compound & space group & case & experiment & method & remark & result \\
\hline
gadolinium oxide GdO2 & C2/m, monoclinic & at 600 K & - & DFT-r2SCAN & - & lattice thermal conductivity within one 100 nm grain (a) 4.6 W/(m K); lattice thermal conductivity within one 100 nm grain (b) 4.3 W/(m K); lattice thermal conductivity within one 100 nm grain (c) 3.4 W/(m K) \\
potassium gallium antimonide K3GaSb2 & Ibam, orthorhombic & - & - & r²SCAN+rVV10 & - & mean electron effective mass 0.65 m_e \\
intermetallic Ti2MnRh3 & Cmmm, orthorhombic & - & - & DFT-r2SCAN & - & interband ε2 (3 eV) 26; interband ε2 (5 eV) 11 \\
intermetallic K3Au3Bi2 & R-3m, rhombohedral & - & - & r²SCAN+rVV10 & - & elastic constant (C11) 39.6 GPa; elastic constant (C12) 15.6 GPa; elastic constant (C13) 15.8 GPa; elastic constant (C33) 46.8 GPa; elastic constant (C44) 13.0 GPa; elastic constant (C14) -5.3 GPa \\
ZrRuIrGa & F-43m & (111) surface, ending in half a plane of Ru over Zr & - & DFT-r2SCAN & - & work function 3.58 eV \\
intermetallic Ag12Zn3In & P4/mmm, tetragonal & - & - & DFT-r2SCAN & - & bulk modulus 101 GPa \\
La5Nb2O12 & C2/m & - & - & DFT-r2SCAN & - & elastic constant (C11) 236 GPa; elastic constant (C12) 95.6 GPa; elastic constant (C13) 109 GPa; elastic constant (C22) 235 GPa; elastic constant (C23) 91.7 GPa; elastic constant (C33) 210 GPa \\
monoclinic Nb6C5 (11-1)/tetragonal AlInAs2 (100) [zincblende (110)] interface & - & - & - & r²SCAN+rVV10 with HSE06 band edges & this method failed a lab check: a barrier's change between two metals on one substrate & electron barrier 0.54 eV; hole barrier 0.86 eV \\
GdVO4 & I41/a & - & GdVO4 (I41/amd): bulk modulus 114.6 GPa (powder, ultrasonic measurements) & DFT-r2SCAN & - & bulk modulus 151 GPa \\
titanium rhodium silicide TiRhSi & P-62m, hexagonal & - & - & DFT-r2SCAN & - & states at the Fermi level 0.75 per eV per atom \\
TiInO3 & P-1, triclinic & random solid solution & - & DFT-HSE06 & - & theoretical band gap 1.32 eV \\
Br1 Sc1 Se1 & Pmmn, orthorhombic & - & - & r²SCAN+rVV10 & - & elastic constant (C44) 15.0 GPa; elastic constant (C55) 11.0 GPa; elastic constant (C66) 28.3 GPa \\
ZrTaSi & I4/mcm, tetragonal & random solid solution & - & DFT-r2SCAN & - & volume 17.5 Å³/atom \\
rubidium sodium phosphide Rb2NaP & P63/mmc, hexagonal & - & - & r²SCAN+rVV10 & - & rms displacement along one axis at 0 K (Rb) 0.057 Å; rms displacement along one axis at 0 K (Na) 0.077 Å; rms displacement along one axis at 0 K (P) 0.063 Å \\
non-crystalline Al–Ti–Zr–Si–O (22.6 at.% Al, 6.3 at.% Ti, 5.6 at.% Zr, 2.6 at.% Si and 62.9 at.% O) & - & - & - & r²SCAN+rVV10 & a learned potential made the glass & density 3.685 g/cm³; Young's modulus 149.658 GPa; mean coordination of the cations 5.083; mean bond length 1.890 Å; formation energy -3.286 eV/atom \\
amorphous SiO2 grown on 3C-SiC (100), slab 1 of 3 & - & - & - & r²SCAN+rVV10 & not checked against measurements & electronic permittivity of the film along the normal 2.12 \\
intermetallic LaHfTaIr2 & I-4m2, tetragonal & - & - & DFT-r2SCAN & - & bulk modulus 152 GPa \\
cobalt ruthenium arsenide CoRuAs2 & P21/m, monoclinic & - & - & DFT-PBEsol & - & formation energy -0.33 eV/atom \\
ytterbium orthovanadate (YbVO4) & I41/amd, tetragonal & (110) surface, 2 O termination above YbV & - & DFT-r2SCAN & - & tensile surface stress averaged over directions 1.7 N/m \\
strontium yttrium aluminum oxide Sr6Y2Al4O15 & C2, monoclinic & (100) surface, Sr termination above O, from the bulk band edges & - & DFT-HSE06 & - & surface ionization energy 3.60 eV \\
intermetallic Hf5NbRh4(110) & P4/mmm, tetragonal & 9.3 Å film & - & DFT-PBEsol & - & theoretical band gap 0.00 eV \\
cadmium cyanamide (CdCN2) & R-3m, rhombohedral & - & - & r²SCAN+U, scaled to measurement & - & energy of Mn²⁺'s emission from r2SCAN+U 1.72 eV \\
barium niobium fluoride BaNbF6 & C2/m, monoclinic & - & - & DFT-r2SCAN & - & mean Bader basin volume (Ba) 23.5 Å³; mean Bader basin volume (Nb) 10.6 Å³; mean Bader basin volume (F) 14.6 Å³ \\
NiGaSe2 & P-4m2 & at 3 GPa & - & DFT-r2SCAN & - & lattice constant a 3.777 Å; lattice constant c 5.629 Å; density 5.920 g/cm³; mean distance to the nearest neighbour 2.324 Å; shortest distance from Ga to its first shell of neighbours 2.423 Å; longest distance from Ga to its first shell of neighbours 2.423 Å \\